Computed values

According to PBEsol, MnN (space group I4/mmm, tetragonal) (under biaxial strain of +1% in the (100) plane) has a c of 4.079 Å, a ρ_calc of 6.642 g/cc, a mean distance to the closest neighbouring atom of 2.040 Å, a shortest N nearest-neighbour distance of 2.040 Å, a first-shell N bond distance (max.) of 2.056 Å and an εzz (z normal to the (100) plane) of -0.603 %. Experimentally, unstrained MnN (I4/mmm) has a = 2.994, c = 4.175 Å (synchrotron powder X-ray diffraction).

At the r2SCAN+rVV10 level, P6/mmm NbAu2(11-20) on P-42m AgIn5Se8(001) (remark: this method failed a lab check: work of separation) shows a work of separation (WoS) of 1.48 J/m^2.

At the r2SCAN+U level, Li2CoSiO4 (space group Pna2_1, orthorhombic) shows a shear modulus of 47.1 GPa, a Young's modulus (Y) of 122 GPa, a Poisson ratio (ν) of 0.29, a ρ_calc of 3.34 g/cc, a bulk modulus of elasticity of 96.3 GPa and a universal anisotropy of 0.08.

According to r2SCAN+rVV10, RhAu3Sb2 (space group P2/m, monoclinic) has a magnetic moment of 0.00 Bohr magnetons per atom.

According to HSE06+BSE, Ba3Sc4O9 (space group R-3, rhombohedral) (under biaxial strain of -3% in the (0001) plane) has a lowest direct exciton binding energy of 0.558 eV and a BSE refractive index at 589 nm of 2.183.

According to r2SCAN, Ba4SrAu (space group P2_1/m, monoclinic) has an atomic volume of 54.1 Å3/atom.

According to r2SCAN, La5Au (space group P4/mmm) has a shear modulus of 17.4 GPa, a Young's modulus (Y) of 44.4 GPa, a Poisson ratio (ν) of 0.28, a ρ_calc of 7.13 g/cc, a bulk modulus of elasticity of 33.3 GPa and a universal anisotropy of 1.3.

At the HSE06 level, electrons trapped by the film itself in amorphous HfO2 (site average) (remark: this method missed its lab check; a learned potential made the glass; often inside a band) shows a vertical (Franck–Condon) -1 → -2 transition level above the VBM of 5.87 eV and an unrelaxed charge transition level, energy below E_CBM, -1 → -2 in the -1 geometry of -0.23 eV.

According to r2SCAN, La2Ir3AuSn4 (space group P-4m2, tetragonal) has a ρ_calc of 11.2 g/cc.

At the HSE06 level, K2Co2F7 (space group Ama2) shows a size of the largest magnetic moment inside any cobalt atomic sphere of 3.15 μ_B and a size of the largest magnetic moment inside any fluorine atomic sphere of 0.14 μ_B.

According to HSE06 + spin-orbit coupling, p-type carriers in pyrite-type SiAs2 has a S (900 K, doping 1e+18 cm⁻³) of 12 μV/K, a S (900 K, doping 1e+19 cm⁻³) of 12 μV/K, a S (900 K, doping 1e+20 cm⁻³) of 12 μV/K and a S (900 K, doping 1e+21 cm⁻³) of 12 μV/K.

According to r2SCAN, LiAgAl (space group P3m1, trigonal) has an avg. Bader charge (Li) of 0.85 e, an avg. Bader charge (Ag) of -1.60 e and an avg. Bader charge (Al) of 0.75 e.